Computed values

Q: What does PET-OMAD-S (machine-learned potential) give for wurtzite BP in P63mc?
A: The lowest zone-center optical phonon frequency (negative if imaginary) is 189.8 cm-1, the directionally averaged linear coefficient of thermal expansion (CTE) at room temperature is 2.752 ppm/°C, the linear thermal expansion coefficient perpendicular to the c axis at room temperature is 1.877 ppm/°C, the linear thermal expansion coefficient parallel to the c axis at room temperature is 4.502 ppm/°C, the Grüneisen constant γ at room temperature is 0.616 and the heat capacity Cp at room temperature is 30.24 J/(mol K).
Measurements on BP (cubic, F-43m) find a heat capacity of 29.6 J/(mol K). Measurements on BP (zinc blende, F-43m) find a linear thermal expansion coefficient of 3.2 10⁻⁶/K (300 K, single-crystal XRD plus neutron powder diffraction). Measurements on BP (zincblende, F-43m) find a linear thermal expansion coefficient of 3.65 10⁻⁶/K.

Task: estimate the PBEsol result for trigonal MgHgZnTe3 in P3m1.
Answer: lowest zone-center optical phonon frequency (negative if imaginary) 20.59 cm-1, directionally averaged linear coefficient of thermal expansion (CTE) at room temperature 5.335 ppm/°C, Grüneisen constant γ at room temperature 0.535, heat capacity Cp at room temperature 144.48 J/(mol K) and S(298.15 K) 268.38 J/(mol K)

Q: What does PBEsol give for L12 Ni3Si?
A: The lowest zone-center optical phonon frequency (negative if imaginary) is 208.9 cm-1, the directionally averaged linear coefficient of thermal expansion (CTE) at room temperature is 10.70 ppm/°C, the Grüneisen constant γ at room temperature is 2.112, the heat capacity Cp at room temperature is 92.44 J/(mol K) and the S(298.15 K) is 100.76 J/(mol K).
In experiments on it, the linear thermal expansion coefficient is 9 10⁻⁶/K (293 to 643 K).

Task: estimate the PET-OMAD-S (machine-learned potential) result for full-Heusler TiNi2Sn (at 8 GPa).
Answer: lowest zone-center optical phonon frequency (negative if imaginary) 138.9 cm-1, directionally averaged linear coefficient of thermal expansion (CTE) at room temperature 14.29 ppm/°C, Grüneisen constant γ at room temperature 2.840, heat capacity Cp at room temperature 97.36 J/(mol K) and S(298.15 K) 138.64 J/(mol K)
In the lab, TiNi2Sn (cubic full Heusler, Fm-3m) at ambient pressure shows a linear thermal expansion coefficient of 13.3 10⁻⁶/K (295 K, dilatometry).

Task: estimate the PET-OMAD-S (machine-learned potential) result for trigonal La2S3 in P-3m1.
Answer: lowest zone-center optical phonon frequency (negative if imaginary) 60.70 cm-1, directionally averaged linear coefficient of thermal expansion (CTE) at room temperature 9.587 ppm/°C, Grüneisen constant γ at room temperature 1.016, heat capacity Cp at room temperature 119.85 J/(mol K) and S(298.15 K) 191.10 J/(mol K)
When La2S3 (phase not stated) is measured, the linear thermal expansion coefficient is 9.9 10⁻⁶/K (300 to 1350 K, dilatometry), the heat capacity is 28.5 cal/(mol K) (293 K, approximate value) and the standard entropy is 39.43 cal/(mol K) (298 K).

Task: estimate the PBEsol result for L10 TiAl (at 8 GPa).
Answer: lowest zone-center optical phonon frequency (negative if imaginary) 293.4 cm-1, directionally averaged linear coefficient of thermal expansion (CTE) at room temperature 7.101 ppm/°C, Grüneisen constant γ at room temperature 1.282, heat capacity Cp at room temperature 44.96 J/(mol K) and S(298.15 K) 44.70 J/(mol K)
In experiments on TiAl (δ) at ambient pressure, the standard entropy is 52.3 J/(mol K) (298 K). In experiments on TiAl (γ, P4/mmm) at ambient pressure, the linear thermal expansion coefficient is 11 10⁻⁶/K (polycrystal, 300 K).

Task: estimate the PBEsol result for AlB2-type NbB2 (at 4 GPa).
Answer: lowest zone-center optical phonon frequency (negative if imaginary) 445.9 cm-1, directionally averaged linear coefficient of thermal expansion (CTE) at room temperature 5.222 ppm/°C, linear thermal expansion coefficient perpendicular to the c axis at room temperature 2.766 ppm/°C, linear thermal expansion coefficient parallel to the c axis at room temperature 10.14 ppm/°C, Grüneisen constant γ at room temperature 1.669 and heat capacity Cp at room temperature 48.81 J/(mol K)
In experiments on NbB2 (P6/mmm) at ambient pressure, the linear thermal expansion coefficient is 8 10⁻⁶/K (300 to 1300 K), the linear thermal expansion coefficient is 5.51 10⁻⁶/K (polycrystal, in the basal plane, 298 to 1023 K, high-temperature X-ray diffraction), the linear thermal expansion coefficient is 8.5 10⁻⁶/K (powder, along c, 300 K, high-temperature X-ray diffraction) and the heat capacity is 11.445 cal/(mol K) (298 K).

Task: estimate the PBEsol result for MgHgSe2 in R3m.
Answer: lowest zone-center optical phonon frequency (negative if imaginary) 31.51 cm-1, directionally averaged linear coefficient of thermal expansion (CTE) at room temperature 3.361 ppm/°C, Grüneisen constant γ at room temperature 0.345, heat capacity Cp at room temperature 94.76 J/(mol K) and S(298.15 K) 165.36 J/(mol K)

Q: What does PET-OMAD-S (machine-learned potential) give for 2H delafossite CuGaO2?
A: The lowest zone-center optical phonon frequency (negative if imaginary) is 46.53 cm-1, the directionally averaged linear coefficient of thermal expansion (CTE) at room temperature is 7.174 ppm/°C, the linear thermal expansion coefficient perpendicular to the c axis at room temperature is 11.20 ppm/°C, the linear thermal expansion coefficient parallel to the c axis at room temperature is -0.886 ppm/°C, the Grüneisen constant γ at room temperature is 1.112 and the heat capacity Cp at room temperature is 78.64 J/(mol K).

Task: estimate the PBEsol result for HgZnTe2 in P3m1.
Answer: lowest zone-center optical phonon frequency (negative if imaginary) 23.90 cm-1, directionally averaged linear coefficient of thermal expansion (CTE) at room temperature 5.921 ppm/°C, linear thermal expansion coefficient perpendicular to the c axis at room temperature 5.331 ppm/°C, linear thermal expansion coefficient parallel to the c axis at room temperature 7.102 ppm/°C, Grüneisen constant γ at room temperature 0.611 and heat capacity Cp at room temperature 97.56 J/(mol K)

Task: estimate the PET-OMAD-S (machine-learned potential) result for tetragonal B2NP in P-4m2.
Answer: lowest zone-center optical phonon frequency (negative if imaginary) 400.4 cm-1, directionally averaged linear coefficient of thermal expansion (CTE) at room temperature 3.156 ppm/°C, linear thermal expansion coefficient perpendicular to the c axis at room temperature 5.405 ppm/°C, linear thermal expansion coefficient parallel to the c axis at room temperature -1.342 ppm/°C, Grüneisen constant γ at room temperature 0.826 and heat capacity Cp at room temperature 53.28 J/(mol K)

Q: What does PET-OMAD-S (machine-learned potential) give for orthorhombic BaPd in Cmcm?
A: The lowest zone-center optical phonon frequency (negative if imaginary) is 63.88 cm-1, the directionally averaged linear coefficient of thermal expansion (CTE) at room temperature is 19.04 ppm/°C, the Grüneisen constant γ at room temperature is 1.360, the heat capacity Cp at room temperature is 50.44 J/(mol K) and the S(298.15 K) is 104.32 J/(mol K).